DFT results

[HSE06] Sr2CoO4 (P21/c): calculated min. direct gap = 3.03 eV
[GW (G0W0@r²SCAN)] VMgO₃ (Cmcm, orthorhombic): calculated min. direct gap = 3.59 eV, calculated fundamental gap including spin–orbit effects = 3.59 eV, spectral weight of the quasiparticle peak at the VBM = 0.70, Z factor at the conduction band edge = 0.72
[HSE06] LaAgRbBr₅ (C2/c, monoclinic): calculated min. direct gap = 4.40 eV, calculated fundamental gap including spin–orbit effects = 4.34 eV, calculated minimum direct band gap with spin-orbit coupling = 4.34 eV
[HSE06] CoLi₆Br₆Cl₂ (R-3m, rhombohedral): calculated min. direct gap = 3.77 eV
[r²SCAN+U+rVV10] VLi₄I₆F (Cm, monoclinic): calculated min. direct gap = 1.06 eV, calculated fundamental gap including spin–orbit effects = 0.83 eV
[HSE06] InNaSb₂ (P2₁, monoclinic): calculated min. direct gap = 1.23 eV
[HSE06] MnZnCaF₆ (P-31c, trigonal): calculated min. direct gap = 5.18 eV
[HSE06] Cs3TlU2Te6 (C2/m): calculated min. direct gap = 1.40 eV
[r²SCAN+rVV10] PuLiNa₂Br₆ (R3, rhombohedral): calculated min. direct gap = 1.09 eV, calculated fundamental gap including spin–orbit effects = 0.94 eV
[HSE06] In₄CdSb₄Se (R3m, rhombohedral): calculated min. direct gap = 0.32 eV, calculated fundamental gap including spin–orbit effects = 0.06 eV, calculated minimum direct band gap with spin-orbit coupling = 0.06 eV
[HSE06] FeNiZnLaO₆ (Cm, monoclinic): calculated min. direct gap = 0.82 eV
[r2SCAN] Sr7Zr(BO3)6 (R-3): calculated min. direct gap = 4.72 eV
[HSE06] GaEuTeO₆ (P-31c, trigonal): calculated min. direct gap = 3.29 eV
[HSE06] C₆H₈FeN₁₀O₂S₂ (C2/c, monoclinic): calculated min. direct gap = 0.84 eV
[HSE06] CoCeTlS₃ (P2₁/m, monoclinic): calculated min. direct gap = 1.55 eV
[HSE06] PbRbBr₂Cl (I4/mcm, tetragonal): calculated min. direct gap = 2.82 eV, calculated fundamental gap including spin–orbit effects = 1.67 eV, calculated minimum direct band gap with spin-orbit coupling = 1.67 eV
[HSE06] actinium tribromide (P6₃/m, hexagonal): calculated min. direct gap = 5.17 eV, calculated fundamental gap including spin–orbit effects = 4.94 eV, calculated minimum direct band gap with spin-orbit coupling = 4.94 eV
[HSE06] MnNaBr₅ (P-1, triclinic): calculated min. direct gap = 0.68 eV
[HSE06] KC3O3 (Fddd): calculated min. direct gap = 1.88 eV, calculated fundamental gap including spin–orbit effects = 1.79 eV
[HSE06] indium tellurate (P321, trigonal): calculated min. direct gap = 3.17 eV, calculated fundamental gap including spin–orbit effects = 3.17 eV, density = 6.79 g/cc, E_compound − E_competing phases = -107 meV atom⁻¹
[r2SCAN] BiFrO₃ (R-3, rhombohedral): calculated min. direct gap = 1.59 eV, calculated fundamental gap including spin–orbit effects = 1.50 eV, calculated minimum direct band gap with spin-orbit coupling = 1.53 eV
[HSE06] MoYO₃ (Pnma, orthorhombic): calculated min. direct gap = 2.67 eV, calculated fundamental gap including spin–orbit effects = 2.67 eV
[HSE06] C₁₉H₁₄N₂O₄ (P-1, triclinic): calculated min. direct gap = 2.23 eV, calculated fundamental gap including spin–orbit effects = 2.16 eV
[HSE06] Bi₂ThRa (R-3m, rhombohedral): calculated min. direct gap = 0.82 eV, calculated fundamental gap including spin–orbit effects = 0.00 eV
[HSE06+D3] MgAl2S4 (R-3m): calculated min. direct gap = 3.36 eV, density = 2.48 g/cc, E_compound − E_competing phases = 60 meV atom⁻¹; vs lab value: MgAl2S4 (Pnma): optical gap 4.33 eV (at 13 K, by optical absorption, on a single crystal)
[r2SCAN] EuKGe₂O₆ (C2/c, monoclinic): calculated min. direct gap = 0.47 eV
[r²SCAN+U] thulium nickelate (P2₁/c, monoclinic) (remark: 4f levels left out): calculated min. direct gap = 0.56 eV
[HSE06] strontium fluoride (P6₃mc, hexagonal): calculated min. direct gap = 8.58 eV
[HSE06] CaAg₂Se₂O₆ (C2/m, monoclinic): calculated min. direct gap = 3.71 eV, calculated fundamental gap including spin–orbit effects = 3.58 eV
[HSE06] Nd(NH2SO3)3·2H2O (P-1) (remark: 4f levels left out): calculated min. direct gap = 7.53 eV
[HSE06] Na2USe4 (Cmmm): calculated min. direct gap = 1.54 eV, calculated fundamental gap including spin–orbit effects = 0.95 eV, calculated minimum direct band gap with spin-orbit coupling = 1.24 eV
[HSE06] C₁₆H₉MnO₆ (P-1, triclinic): calculated min. direct gap = 3.59 eV, calculated fundamental gap including spin–orbit effects = 3.53 eV